DFT results

PBEsol, quasi-harmonic to first order, at constant pressure run on gallium phosphide GaP finished: isobaric heat capacity C_p at 300 K (PBEsol) = 43.8 J/(mol K); vs measured: heat capacity 44.2 J/(mol K) (300 K)
PBEsol, quasi-harmonic to first order, at constant pressure, with the electrons' part, if any run on hexagonal Mo2NSi3Ti3 (P63/mcm, hexagonal) finished: isobaric heat capacity C_p at 300 K (PBEsol) = 192.6 J/(mol K)
PBEsol, quasi-harmonic to first order, at constant pressure, with the electrons' part, if any run on hexagonal vanadium phosphide V12P7 (P-6, hexagonal) finished: isobaric heat capacity C_p at 300 K (PBEsol) = 412 J/(mol K)
PBEsol, quasi-harmonic to first order, at constant pressure run on monoclinic AlCaN3Si (Cc, monoclinic) finished: isobaric heat capacity C_p at 300 K (PBEsol) = 98.4 J/(mol K)
PBEsol, quasi-harmonic to first order, at constant pressure run on HoTl (Pm-3m) finished: isobaric heat capacity C_p at 300 K (PBEsol) = 51.8 J/(mol K)
PBEsol, quasi-harmonic to first order, at constant pressure, with the electrons' part, if any run on rhombohedral Pr-Mg-Au-Zn compound Pr2MgAu5Zn2 (R-3m, rhombohedral) finished: isobaric heat capacity C_p at 300 K (PBEsol) = 255 J/(mol K)
PBEsol, quasi-harmonic to first order, at constant pressure run on hexagonal titanium molybdenum carbide TiMoC2 (P63/mmc, hexagonal) finished: isobaric heat capacity C_p at 300 K (PBEsol) = 68.8 J/(mol K)
PBEsol, quasi-harmonic to first order, at constant pressure, with the electrons' part, if any run on C14 HfAl2 (P63/mmc) finished: isobaric heat capacity C_p at 300 K (PBEsol) = 68.7 J/(mol K)
PBEsol, quasi-harmonic to first order, at constant pressure, with the electrons' part, if any run on DySb (Fm-3m) finished: isobaric heat capacity C_p at 300 K (PBEsol) = 49.4 J/(mol K)
PBEsol, quasi-harmonic to first order, at constant pressure run on tetragonal NSbSm2 (P4/nmm, tetragonal) finished: isobaric heat capacity C_p at 300 K (PBEsol) = 92.4 J/(mol K)
PBEsol, quasi-harmonic to first order, at constant pressure, with the electrons' part, if any run on orthorhombic Al5Ga2Ge3Sb6 (Imm2, orthorhombic) finished: isobaric heat capacity C_p at 300 K (PBEsol) = 374 J/(mol K)
PBEsol, quasi-harmonic to first order, at constant pressure run on rhombohedral calcium titanium nitride CaTi3N4 (R-3m, rhombohedral) finished: isobaric heat capacity C_p at 300 K (PBEsol) = 154.4 J/(mol K)
PBEsol, quasi-harmonic to first order, at constant pressure run on HoHf3TaC5 (R3m) finished: isobaric heat capacity C_p at 300 K (PBEsol) = 193 J/(mol K)
PBEsol, quasi-harmonic to first order, at constant pressure, with the electrons' part, if any run on trigonal Cu-Zn-Ga compound Cu2ZnGa (P-3m1, trigonal) finished: isobaric heat capacity C_p at 300 K (PBEsol) = 98.4 J/(mol K)
PBEsol, quasi-harmonic to first order, at constant pressure, with the electrons' part, if any run on orthorhombic B2C4La (Cmmm, orthorhombic) finished: isobaric heat capacity C_p at 300 K (PBEsol) = 88.9 J/(mol K)
PBEsol, quasi-harmonic to first order, at constant pressure, with the electrons' part, if any run on cubic rhenium cobalt boride Re2Co21B6 (Fm-3m, cubic) finished: isobaric heat capacity C_p at 300 K (PBEsol) = 626 J/(mol K)
PBEsol, quasi-harmonic to first order, at constant pressure run on orthorhombic Hf-Ir-Al compound HfIrAl (Pnma, orthorhombic) finished: isobaric heat capacity C_p at 300 K (PBEsol) = 71.1 J/(mol K)
PBEsol, quasi-harmonic to first order, at constant pressure, with the electrons' part, if any run on orthorhombic molybdenum zinc gallium boride Mo3ZnGa2B3 (Cmcm, orthorhombic) finished: isobaric heat capacity C_p at 300 K (PBEsol) = 185.4 J/(mol K)
PBEsol, quasi-harmonic to first order, at constant pressure run on orthorhombic BNZr2 (Cmcm, orthorhombic) finished: isobaric heat capacity C_p at 300 K (PBEsol) = 77.6 J/(mol K)
PBEsol, quasi-harmonic to first order, at constant pressure run on perovskite CaH3Pd finished: isobaric heat capacity C_p at 300 K (PBEsol) = 75.5 J/(mol K)
PBEsol, quasi-harmonic to first order, at constant pressure run on rhombohedral NaSbTe2 (R-3m, rhombohedral) finished: isobaric heat capacity C_p at 300 K (PBEsol) = 100.8 J/(mol K)
PBEsol, quasi-harmonic to first order, at constant pressure run on trigonal magnesium beryllium nitride MgBe2N2 (P-3m1, trigonal) finished: isobaric heat capacity C_p at 300 K (PBEsol) = 74.5 J/(mol K)
PBEsol, quasi-harmonic to first order, at constant pressure, with the electrons' part, if any run on rhombohedral As4Ga5Si11 (R3m, rhombohedral) finished: isobaric heat capacity C_p at 300 K (PBEsol) = 436 J/(mol K)
PBEsol, quasi-harmonic to first order, at constant pressure run on CsCl-type CdHo finished: isobaric heat capacity C_p at 300 K (PBEsol) = 51.4 J/(mol K)